Calculated properties

DFT (PBEsol) gives NbScBa2O6 in Amm2 ((010) in-plane biaxial strain of -4.5%) a V/N of 13.1 Å^3/atom.

AM05 gives ordered Ge0.4Sn0.6 in R3m (remark: doubtful: it includes the strain energy of another functional's geometry) a ΔEf of 0.04 eV/atom.

vdW-DF2 gives a sheet of Ta5S8 an electron work function of 6.10 eV.

r2SCAN meta-GGA gives Cr in Im-3m (at T = 300 K) a heat-carrier mean free path (median) of 240 nm, a median group speed of heat-conducting phonon modes of 3.4 km/s and a median τph (heat carriers) of 45 ps.

HSE06 hybrid DFT predicts that Li2MgPdF6 in P1 has a calculated minimum direct energy gap of 3.72 eV and a calculated band gap with SOC of 3.63 eV.

DD-RSH-CAM gives Cd on Pt's site in CdPtGeO5 in C2/c (remark: further charges may be stable) a (−2/−1) level relative to the valence band maximum of 1.48 eV and a (−2/−1) level's depth below the conduction band minimum of 1.93 eV.

r2SCAN meta-GGA gives La3Au4Al2 in C2/m an unscreened Drude ħω_p of 3.33 eV, a minimum Drude plasma frequency over polarization directions of 2.73 eV, a lowest-energy plasmon of 12.35 eV, a −ε1/ε2 at 633 nm of 0.41, a solar absorptivity of the opaque material of 39 % and a visible light transmittance of a 10 nm film of 32 %.

r2SCAN meta-GGA predicts that ScF3 in P6/mmm has an electron effective mass for density of states calculations of 3.9 m0, an effective density of states at the conduction band edge at 300 K of 2e+20 cm^-3, an energy separation between the two lowest conduction bands of 0.04 eV, a hole effective mass of 4.1 m0, a valence band DOS mass of 11 m0 and an effective density of states at the valence band edge at 300 K of 9.7e+20 cm^-3.

r²SCAN+rVV10 predicts that CdAs2 in I4122 has a pressure derivative of the highest mode frequency of 3.7 cm-1/GPa, a Grüneisen constant of the highest-frequency vibration of 0.68, a minimum mode Grüneisen parameter γ_min (ω ≥ 50 cm-1) of -0.7 and a bulk modulus of elasticity of 47 GPa.

r²SCAN+rVV10 predicts that Im-3m Na(100) on Fm-3m PbSe(100) (remark: this method failed a lab check: work of separation) has a W_sep of 0.58 J m-2.

r2SCAN meta-GGA predicts that ScAu2Zn2Ga2 in R-3m has an electric field gradient Vzz at Sc of -0.36 ×10²¹ V/m², a η of the EFG at Sc of 0.00, a size of the Sc NMR quadrupolar coupling CQ of 1.94 MHz, a highest NQR transition frequency for Sc of 0.415 MHz, an electric field gradient Vzz at Zn of -3.15 ×10²¹ V/m² and a η of the EFG at Zn of 0.00.

PBEsol, with the gap widened to HSE06's gives c-BAs (carriers: holes) an ε∞ (scissor-corrected to the HSE06 gap) of 8.7 and a static relative permittivity εr with the bandgap opened to match HSE06 of 8.9.

r2SCAN meta-GGA predicts that BiIn2IrO8 in Cmmm (biaxially strained by +1.6% in the (001) plane, cell otherwise fixed) has an average nearest-neighbor distance ⟨dNN⟩ of 2.033 Å, a minimum first-shell distance around In of 2.134 Å and a longest In bond length in the first coordination shell of 2.232 Å.

r²SCAN+rVV10 predicts that C16H8BrClF3NO in P-1 has a F 2p orbital occupancy per atom of 5.1 and an occupied F 2p band center relative to the valence band maximum of -6.55 eV.

r2SCAN meta-GGA gives CuCeK2F8 in P-1 a ΔE_hull of 74 meV per atom, a cohesive energy of 4.53 eV/atom and a ρ_calc of 3.77 g cm⁻³.

HSE03 predicts that TaLuSe4 in P2/c has a transverse acoustic velocity vT in polycrystalline form of 1.806 km/s and a Debye temperature from elastic wave velocities of 207.6 K.

r2SCAN meta-GGA gives the point defect Ge_Al in Al3GaIn2As6 in P31m (substituted fraction x = 1/9) (remark: doubtful) a total magnetization of the cell of 0.498 μ_B and a maximum spin magnetic moment on a single atom of 0.063 μ_B.

PBEsol+DMFT at 600 K with U = 7 eV and no U on the anions predicts that MnNiBi2O6 in P21/c (u: 7.0, double counting: following, bands: pbesol, kelvin: 600, wavelength: 633) has a band gap in the paramagnetic state (DMFT optics) of 1.6 eV, a reflectivity at 633 nm (DMFT) of 31 %, a DMFT-calculated linear absorption coefficient for 633 nm light of 4.6 per μm, a threshold energy hν for an absorption coefficient of 5 per μm (insulator, DMFT) of 2.0 eV and a DMFT solar absorptance of an insulating film 200 nm thick of 41 %.

r²SCAN+U predicts that CrCuF5 in C2/m has a ΔE_hull of 39 meV per atom and a ρ_calc of 3.89 g cm⁻³.

HISS gives Al7As4Sb3 in Imm2 a calculated largest gap near EF of 1.631 eV and a calculated energy gap between occupied and unoccupied states of 1.631 eV. When Al7As4Sb3 (alloy, F-43m) is measured, the band gap is 1.64 eV (film, photocurrent spectrum).

r2SCAN meta-GGA gives Zr2Ir2Ga in Immm a calculated bandgap of 0.00 eV.

r²SCAN+rVV10 predicts that C4H12Cl3CuN2 in C2/c has a shortest N–H bond length of 1.03 Å, a shortest H–C bond length of 1.09 Å, a shortest H–Cl bond length of 2.13 Å and a shortest Cu–Cl bond length of 2.17 Å.

r2SCAN meta-GGA gives Ca2Ag3Ge2 in C2/m a ΔEf of -0.35 eV/atom.

r²SCAN+rVV10 gives AlCsP2Se4S3 in C2 a ΔEf of -0.66 eV/atom.